At the MACE-MPA-0 (machine-learned potential) level, MgZnSe2 (space group R-3m) (remark: without LO-TO splitting) shows a highest-frequency Γ mode without LO–TO splitting of 247 cm-1. At the r²SCAN+rVV10 level, double perovskite Cs2BiCuCl6 (space group Fm-3m) shows a net spin moment of 0.00 Bohr magnetons per atom. According to r2SCAN, monoclinic Nd3CuAl5 (space group P2/m) (spin-unpolarized) has a ρ of 5.16 g/cm³ and a density of states at the Fermi level of 0.487 per eV per atom. According to r²SCAN+rVV10, orthorhombic Na2CaCdSb2 (space group Pmc2_1) has a bulk modulus K of 35 GPa. According to r2SCAN, orthorhombic Sr3O(O2)2 (space group Immm) has a net spin moment of 0.00 Bohr magnetons per atom. According to r2SCAN, tetragonal LaThP2 (space group P4/mmm) has a lowest principal value of ρe-ph at 300 K from the r2SCAN functional of 16.30 μΩ·cm, a r2SCAN electrical resistivity anisotropy ratio (max/min) of 1.01, a ρph(77 K) from Ziman's formula with r2SCAN of 2.35 μΩ·cm, a r2SCAN phonon-limited TCR at 300 K of 0.37 % per K, a Drude relaxation time at 300 K (r2SCAN) of 15.9 fs and an intraband plasma energy at the r2SCAN level of 4.34 eV. According to r²SCANh, RuPb2H6 (space group Fm-3m) has a calculated direct gap Eg^dir of 2.22 eV and a ρ of 8.24 g/cm³. According to PBEsol+SOC, hexagonal ordered Ta0.5Nb0.5C (space group P-6m2) has a DOS near EF (about ±0.2 eV) of 0.807 states/eV per atom and a mean Fermi speed of 3.389 10⁵ m/s. According to r2SCAN, cubic Ru2VSi (space group Fm-3m) has a net spin moment of 0.00 Bohr magnetons per atom. At the PBEsol level, CdO (space group Fm-3m) shows a bulk modulus K of 146 GPa. In experiments on it, the bulk modulus is 140 GPa. At the PBEsol level, ScAlN2 (space group P3m1) (-1.2% biaxial strain in the (0001) plane) shows a calculated lowest direct band-gap energy E_dir of 3.070 eV. According to optB86b-vdW, Li2PdPt (space group P-6m2) has a V/N of 13.7 Å3/atom. At the LDA level, tetragonal HfTiCN (space group P4/mmm) (lattice parameters set to HfZrCN values) shows a calculated E_gap of 0.00 eV. According to r²SCAN+U, monoclinic Na4NiSbO6 (space group C2) has a ρ of 4.58 g/cm³ and a ΔE vs. competing phases of 14 meV per atom. At the r²SCAN+U+rVV10 level, triclinic WTe2Cl6 (space group P-1) shows a V/N of 27.7 Å3/atom. In the lab, it shows a volume of 28.14 Å³/atom (diffraction). According to PBE, cubic GdCrF6 (space group Fm-3m) has a largest local moment of 6.78 μB, a magnetisation μ0M of 0.33 T and an energetic preference for ferromagnetism over the lowest-lying alternative ordering of -8 meV per magnetic atom.